r²SCAN+U run on Ba2VO(PO4)2 (C2/c), (110) surface, ending in O over O and BaO finished: filled surface states above valence top = 0.30 eV, tensile surface stress averaged over directions = -0.2 N/m
DFT (r2SCAN) run on SrZnS2 (Pnma) finished: energy above hull = 82 meV/atom, cohesive energy = 3.93 eV/atom, density = 3.80 g/cm³
DFT (r2SCAN) run on tetragonal CrNi6Al (P4/mmm, #123) finished: bulk modulus = 199 GPa
r²SCAN+rVV10 run on triclinic C15H11ClO2 (P-1, #2) finished: volume = 9.5 Å³/atom
r²SCAN+rVV10 run on cubic Cs2NaRhCl6 (Fm-3m, #225) finished: energy above hull = 0.0 meV/atom, cohesive energy = 3.44 eV/atom, density = 3.79 g/cm³
DFT (r2SCAN) run on Bi2Si3O9 (P63/m), +1.2% uniaxial strain along [1-100] finished: volume = 13.9 Å³/atom
DFT (r2SCAN) run on sphalerite-type CdTe, P_Te–V_Cd pair (remark: the host may rearrange around P_Te–v_Cd(+1); the host may rearrange around P_Te–v_Cd(0); P_Te–v_Cd can rearrange into a lower defect) finished: metastable transition level above valence band (+1/0) = 0.48 eV
r²SCAN + spin-orbit coupling run on monoclinic NaLiZn3O4 (Cm, #8) finished: valence spin splitting = 0.00 meV, valence spin splitting coefficient α = 0.08 eV Å, conduction spin splitting = 0.00 meV
r²SCAN+U run on orthorhombic Sr4FeRuO8 (Cmmm, #65) finished: highest phonon frequency = 780 cm-1, highest longitudinal phonon frequency at gamma = 780 cm-1, mean phonon frequency = 290 cm-1, Debye temperature of the mean phonon frequency = 556 K, widest phonon gap = 0 cm-1, zero point energy = 53.9 meV/atom
DFT (r2SCAN) run on monoclinic NaLa(SeO3)2 (P2_1/c, #14) finished: volume = 14.7 Å³/atom [measured: volume = 14.64 Å³/atom (diffraction)]
r²SCAN+rVV10 with HSE06 band edges run on orthorhombic LiInSe2 (Pna2_1, #33), V_In defect (remark: further charges may be stable) finished: transition level above valence band (+3/+2) = 0.07 eV, transition level below conduction band (+3/+2) = 2.58 eV, transition level above valence band (+2/+1) = 0.56 eV, transition level below conduction band (+2/+1) = 2.10 eV, transition level above valence band (+1/-1) = 1.21 eV, transition level below conduction band (+1/-1) = 1.45 eV
DFT (r2SCAN) run on orthorhombic NaHgPO4 (Cmcm, #63) finished: hole mass (along c) = 1.9 m_e, hole mass (along b) = 3.2 m_e, hole mass (along a) = 3.4 m_e
hybrid DFT (HSE06) run on hexagonal Mn2Ni3Si (P6_3/mmc, #194), Zn_Si defect, 1 out of 6 finished: density of states within about 0.4 eV of the Fermi level = 0.331 states/eV per atom, spin polarisation near the Fermi level = -4.98 %, net spin moment of the cell = 56.2 μB, largest spin moment on one atom = 4.253 μB
HSE06 + spin-orbit coupling run on orthorhombic BaGa4O7 (Pmn2_1, #31), n-type carriers finished: highest power factor over relaxation time (300 K) = 2.5 ×10¹⁰ W/(m K² s), highest power factor over relaxation time (600 K) = 6.9 ×10¹⁰ W/(m K² s), highest power factor over relaxation time (900 K) = 13 ×10¹⁰ W/(m K² s)
r²SCAN+rVV10 run on BAsO3 (P21/c) finished: gap slope with pressure = -62.6 meV/GPa, calculated gap slope with log volume = 1.54 eV, calculated least direct gap slope with log volume = 1.00 eV, hydrostatic bulk modulus = 24.6 GPa
mBJ run on cubic Cs2NaFeCl6, at the r2SCAN+U+rVV10 geometry finished: calculated band gap = 2.39 eV [measured: band gap = 2.07 eV]
r²SCAN+U run on monoclinic RbCe2Cl6 (C2/c, #15) finished: nearest neighbours (Ce–Cl) = 2.89 Å, nearest neighbours (Rb–Cl) = 3.29 Å
r²SCAN+U run on orthorhombic MgCoAlO4 (Imma, #74) finished: volume = 9.4 Å³/atom
DFT (r2SCAN) run on monoclinic BaBeUN3 (P2_1/m, #11) finished: electron density of states mass = 1.2 m_e, effective density of conduction states at 300 K = 3.4e+19 per cm³, distance to the next conduction band of its spin = 0.02 eV, hole mass = 40 m_e, hole density of states mass = 17 m_e, effective density of valence states at 300 K = 1.7e+21 per cm³
r²SCAN+rVV10 run on C15H22N2 (P21) finished: nearest neighbours (C–H) = 1.08 Å, nearest neighbours (C–N) = 1.16 Å, nearest neighbours (C–C) = 1.38 Å
DFT (r2SCAN) run on orthorhombic NbCu (Cmcm, #63) finished: bulk modulus = 173 GPa
LDA (VWN) run on orthorhombic Ru3CoNi2 (Pmmm, #47) finished: magnetic moment = 0.18 μB/atom
DFT (r2SCAN) run on orthorhombic Mg2SnGeN4 (Pmn2_1, #31) finished: mean longitudinal polar phonon = 86 meV
r²SCAN + spin-orbit coupling run on KScCrBr6 (C2/c) finished: orbital moments (spins along [1 0 −0.39], Cr) = -0.006 μB
r²SCAN+rVV10 run on molybdenum (110)/ZrIr3 (110) junction finished: work of separation = 5.71 J/m², shortest distance across = 2.50 Å, contact potential = -0.17 eV
hybrid DFT (HSE06) run on monoclinic GeSi2As3 (C2/m, #12) finished: calculated least direct gap = 1.49 eV, calculated band gap with spin-orbit coupling = 1.37 eV
DFT (r2SCAN) run on monoclinic Lu2WO6 (C2/c, #15) finished: electron density of states mass = 9.6 m_e, effective density of conduction states at 300 K = 7.4e+20 per cm³, distance to the next conduction band = 0.00 eV, hole mass = 2.6 m_e, hole density of states mass = 6.5 m_e, effective density of valence states at 300 K = 4.2e+20 per cm³
a hybrid's calculation of manganese's light (HSE06 ΔSCF on r²SCAN+U's structure, scaled to measurement) run on trigonal CaYIO6 (P-31c, #163) finished: energy of Mn²⁺'s emission = 2.331 eV
r²SCAN + spin-orbit coupling run on BiSb3Te6 (Cm) (remark: The undoped crystal's own electrons and holes change the coefficient by 10 μV/K or more up to 10¹⁸ per cm³ at 300 K, up to 10¹⁹ at 600 K and up to 10²⁰ at 900 K, and the second set's often at heavier doping and lower temperature too. Those values hang on the gap, and on giving electrons and holes the same relaxation time. r2SCAN usually makes a gap too narrow. HSE06 gives these bands a gap of 0.12 eV) finished: undoped conductivity over relaxation time (300 K) = 0.37 ×10¹⁸ per Ω m s, undoped conductivity over relaxation time (600 K) = 2.9 ×10¹⁸ per Ω m s, undoped conductivity over relaxation time (900 K) = 6.9 ×10¹⁸ per Ω m s
r²SCAN+rVV10 run on amorphous 32.5In2O3–49SnO2–18.5SiO2 (mol%) (remark: a learned potential made the glass) finished: electronic dielectric constant = 4.01, static dielectric constant = 13.8
r²SCAN+rVV10 with HSE06 band edges run on In2AsP (P-4m2), interstitial As, in the growth that favours it most finished: formation energy with Fermi level in mid gap = 2.59 eV
r²SCAN+rVV10 shifted to the HSE06 gap run on C8H8O4F2 (P-1) finished: calculated onset above band gap = 0.03 eV, onset of direct absorption at 10 per μm = 3.36 eV, direct absorption at 589 nm = 0.00 per μm, efficiency of an ideal solar cell 0.5 μm thick by direct absorption = 2.1 %